Computed values

At the r2SCAN+rVV10 level, chalcopyrite ZnGeAs<sub>2</sub> (102) shows a surface energy σ of 0.88 J/m2.
At the r2SCAN+rVV10 level, La<sub>3</sub>YAs<sub>4</sub> in Cmmm shows a shortest Y–As bond length of 2.99 Å and a shortest La–As bond length of 3.04 Å.
According to r2SCAN + SOC, holes in the valence band of Zr<sub>2</sub>CuGe<sub>4</sub> in Cmcm (remark: The undoped crystal's own electrons and holes change the coefficient by 10 μV/K or more up to 10²¹ per cm³ at 300 K, up to 10²¹ at 600 K and up to 10²¹ at 900 K, and the second set's often at heavier doping and lower temperature too. Those values hang on the overlap, and on giving electrons and holes the same relaxation time) has a Seebeck coefficient (1e+18 cm⁻³ doping, 300 K) of 6 μV K⁻¹, a Seebeck coefficient (1e+19 cm⁻³ doping, 300 K) of 6 μV K⁻¹ and a Seebeck coefficient (1e+21 cm⁻³ doping, 300 K) of 0 μV K⁻¹.
According to r2SCAN+rVV10, a statistically disordered mixed crystal of Si<sub>x</sub>Cr<sub>1−x</sub>Se<sub>2</sub> (x = 0.625) in P2<sub>1</sub>/c has a mean first-shell distance R for Si–Se pairs of 2.29 Å and a mean first-shell distance R for Cr–Se pairs of 2.32 Å.
At the TM level, InBiS2 in C2/m shows an enthalpy of formation of -0.51 eV/atom.
According to DD-r2SCANH, TaAlSeCl<sub>4</sub> in C2 (on the lattice of TaGaSeCl4) has a computed energy band gap of 1.79 eV.
At the r2SCAN with independent particles and HSE06's gap, at 589 nm level, Pb<sub>3</sub>ZnNb<sub>2</sub>O<sub>9</sub> in Cm (gap: HSE06, wavelength: 589, thickness: 500) shows a refractive index n at 589 nm (below the direct band gap) of 2.454 and a birefringence at 589 nm (if below the direct band gap) of 0.100.
At the r2SCAN + SOC level, CsRb<sub>2</sub>TeF in P4/mmm shows a bandgap (r2SCAN, SOC included) of 2.47 eV.
According to r2SCAN meta-GGA, TiNb<sub>15</sub> in Pm-3m has a DOS within ~0.4 eV of E<sub>F</sub> of 1.416 states/eV per atom.
According to r2SCAN meta-GGA, Ag<sub>3</sub>In<sub>5</sub> in P6<sub>3</sub>/mcm has a principal EFG component V<sub>zz</sub> at the Ag site of 1.09 ×10²¹ V/m² and an EFG asymmetry parameter η at the Ag site of 0.75.
At the r2SCAN meta-GGA level, V<sub>2</sub>WCr in Immm shows an elastic shear modulus of 58 GPa and an E of 160 GPa.
At the r2SCAN+rVV10 level, SbNH3F6 in C2/c shows an electron density-of-states effective mass of 0.98 m_e, an effective density of states in the conduction band at 300 K of 2.4e+19 cm^-3, a CB1–CB2 separation of 0.40 eV, an effective mass (holes) of 25 m_e, a DOS effective mass m*<sub>DOS</sub> (holes) of 20 m_e and an effective density of states for holes at T = 300 K of 2.2e+21 cm^-3.
At the r2SCAN+rVV10 level, Rb<sub>6</sub>PbBr<sub>8</sub> in R-3 shows a splitting of the top two valence bands of 0.18 eV.
When WMoS4 (alloy, P63/mmc) is measured, the band gap is 1.4 eV (photoluminescence at ambient conditions). According to HSE06+D3, WMoS4 in Pmma has a computed energy band gap of 1.21 eV.
At the MACE-MPA-0 (machine-learned potential) level, TiMn3Au8 in Immm shows an enthalpy of formation of -0.21 eV/atom.
At the r2SCAN meta-GGA level, FeCoP2 in P21/m shows an elastic stiffness C11 of 462 GPa, an elastic stiffness C12 of 108 GPa, an elastic stiffness C13 of 113 GPa, an elastic stiffness C22 of 356 GPa, an elastic stiffness C23 of 140 GPa and an elastic stiffness C33 of 400 GPa.
At the r2SCAN meta-GGA level, RbTl(SeO<sub>4</sub>)<sub>2</sub> in R-3 shows a splitting of the top two valence bands of 0.00 eV.
At the r2SCAN meta-GGA level, VP3 in Imm2 shows an enthalpy of formation of -0.39 eV/atom.
At the r2SCAN meta-GGA level, Ta<sub>5</sub>GaAlSn in Fmmm shows a real part of the dielectric function at 633 nm of 5.5 and an imaginary permittivity ε″ at 633 nm of 22.
At the r2SCAN with HSE06 band edges level, S substituting for F in tetragonal YOF shows a zero-phonon transition energy for electron capture by the q = 0 defect of 4.90 eV, a structural relaxation energy after a defect of charge 0 captures an electron of 1.24 eV, a mean phonon energy of the q → q − 1 electron-capture transition with q = 0 of 51 meV, a lower-bound Huang-Rhys factor for capture of an electron by the defect with charge 0 of 24.3, a classical barrier for electron capture by multiphonon emission at a center of charge 0 of 2.72 eV and a luminescence peak if a centre of charge 0 captures an electron radiatively of 3.67 eV.
According to r2SCAN meta-GGA, LaMg<sub>4</sub>Zn<sub>8</sub> in I4/mmm has an imaginary part of the interband dielectric function at 0.5 eV of 59, an imaginary part of the interband dielectric function at 0.75 eV of 68, an imaginary part of the interband dielectric function at 1 eV of 65, an imaginary part of the interband dielectric function at 1.25 eV of 56, an imaginary part of the interband dielectric function at 1.5 eV of 59 and an imaginary part of the interband dielectric function at 2 eV of 32.
At the r2SCAN meta-GGA level, Zn4GaAl7 in P-3m1 shows an imaginary part of the interband dielectric function at 0.5 eV of 209, an imaginary part of the interband dielectric function at 0.75 eV of 79, an imaginary part of the interband dielectric function at 1 eV of 48, an imaginary part of the interband dielectric function at 1.25 eV of 39, an imaginary part of the interband dielectric function at 1.5 eV of 33 and an imaginary part of the interband dielectric function at 2 eV of 28.
According to r2SCAN meta-GGA, La2InSi2 in Immm has a lattice parameter a of 4.436 Å, a b lattice parameter of 6.110 Å, a unit-cell edge length c of 9.351 Å, a theoretical density of 5.881 g/cm³ and a nearest-neighbor distance averaged over all atoms of 2.806 Å.
According to HSE06 hybrid DFT, Ni<sub>2</sub>P<sub>2</sub>O<sub>7</sub> (110) in C2/m (terminated by 2 O, with Ni beneath, from the bulk band edges) has a surface ionization potential of 8.51 eV.
At the r2SCAN + SOC level, electrons in the conduction band of cubic BaCl<sub>2</sub> shows a peak τ-scaled power factor σS²/τ at 300 K of 12 ×10¹⁰ W/(m K² s), a peak τ-scaled power factor σS²/τ at 600 K of 31 ×10¹⁰ W/(m K² s) and a peak τ-scaled power factor σS²/τ at 900 K of 48 ×10¹⁰ W/(m K² s).
At the r2SCAN + SOC level, CrMnFe2 in F-43m shows a Cr orbital moment for magnetization along the a axis of -0.017 μB and a Mn orbital moment for magnetization along the a axis of 0.006 μB.
According to r2SCAN+rVV10, Cs<sub>4</sub>YNp<sub>3</sub>S<sub>8</sub> in R-3m has a 3p orbital population per S atom (occupied states) of 4.8 and an occupied S 3p band center relative to the valence band maximum of -3.25 eV.
At the r2SCAN meta-GGA level, Y2VIr4Si3 in P-4m2 shows a d(log moment)/d(log volume) of 3.98 and a K of 189 GPa.
According to r2SCAN meta-GGA, Er<sub>2</sub>Pd<sub>2</sub>In (100) in P4/mbm (terminated by half a plane of In, with Pd beneath) has a work function Φ of 3.96 eV.
At the r2SCAN+U level, BaV<sub>3</sub>O<sub>8</sub> in P2<sub>1</sub>/m shows an elastic stiffness C44 of 16.0 GPa, an elastic stiffness C55 of 25.2 GPa, an elastic stiffness C66 of 52.2 GPa, an elastic stiffness C15 of 5.0 GPa, an elastic stiffness C25 of -1.7 GPa and an elastic stiffness C35 of 3.8 GPa.
According to Eliashberg theory (on r2SCAN's linear response, with PBEsol's spin-orbit correction), Lu2AsTe in R-3m has a r2SCAN electronic specific heat coefficient γ, including any spin-orbit correction of 4.50 mJ/(mol K²), an anisotropic Migdal–Eliashberg critical temperature T<sub>c</sub> (r²SCAN, SOC-corrected where applicable) of 0.0 K, an electron-phonon coupling constant λ of 0.32, a T<sub>c</sub> (isotropic Migdal–Eliashberg) of 0.0 K, a λ⟨ω²⟩ (r2SCAN, with any SOC correction) of 63 meV² and a logarithmic moment ω<sub>log</sub> of the Eliashberg spectral function at the r2SCAN level, after any spin-orbit correction of 11.9 meV.
According to OFR2, BaScZn in P4/mmm (remark: doubtful: it includes the strain energy of another functional's geometry) has an enthalpy of formation of 0.03 eV/atom.